Computed values

When a sulfur-on-selenium antisite defect in Be$_{2}$SeS (I$\bar{4}$2d, #122) (at the allowed chemical potentials that minimize its formation energy) is calculated with r²SCAN with HSE06 band edges, the formation energy with Fermi level in mid gap is 0.03 eV. When ZnMgS$_{2}$ (R3m, #160) is calculated with GW (G0W0@HSE06), the calculated smallest direct gap is 4.310 eV. We ran DFT (PBEsol) on MgScRh (P-62m) and found that its bulk modulus is 99 GPa. When Sc$_{4}$Ba$_{3}$O$_{9}$ (R$\bar{3}$, #148) is calculated with DFT (r2SCAN), the distance to the next valence band is 0.01 eV. We ran r²SCAN+U+rVV10 on V$_{6}$RuZnCu$_{5}$O$_{23}$ (P2$_{1}$, #4) and found that its formation energy is -1.67 eV/atom. We ran r²SCAN+U on CeKO$_{2}$ (R$\bar{3}$m, #166) and found that its energy above hull is 0.0 meV/atom and its density is 4.87 g/cm³. We ran DFT (r2SCAN) on SnFe$_{3}$Ta$_{2}$ (P6$_{3}$/mmc, #194) and found that its absorption of a small sphere in water (400 to 700 nm) is 14 μm²/μm³ and its absorption of a small sphere in water (700 to 1350 nm) is 4.6 μm²/μm³. We ran r²SCAN+U on CrLiP$_{2}$O$_{7}$ (C2, #5) and found that its volume is 10.3 Å³/atom. When CrLiP2O7 (P21) is measured, the volume is 11.38 Å³/atom (296 K, diffraction). When PtAgBa$_{2}$O$_{6}$ (I4/m, #87) is calculated with hybrid DFT (HSE06), the calculated least direct gap is 0.63 eV. We ran r²SCAN+rVV10 on GaSr$_{2}$AsTe$_{5}$ (Cmc2$_{1}$, #36) and found that its mean Bader basin volume (Sr) is 20.4 Å³, its mean Bader basin volume (Ga) is 17.4 Å³, its mean Bader basin volume (As) is 20.9 Å³ and its mean Bader basin volume (Te) is 41.1 Å³. When FeNdGe$_{2}$ (P$\bar{1}$, #2) is calculated with DFT (r2SCAN), the plasma frequency is 2.06 eV, the rms Fermi velocity is 2.75 ×10⁵ m/s, the resistivity times mean free path is 35.3 ×10⁻¹⁶ Ω m², the lowest plasma frequency is 1.69 eV, the highest plasma frequency is 2.37 eV and the resistivity times mean free path along best axis is 27.9 ×10⁻¹⁶ Ω m². We ran r²SCAN+rVV10 on cubic La$_{2}$O$_{3}$(110) covered by HfIr$_{3}$(110) and found that its shortest distance across is 2.04 Å and its interface dipole is 2.70 eV.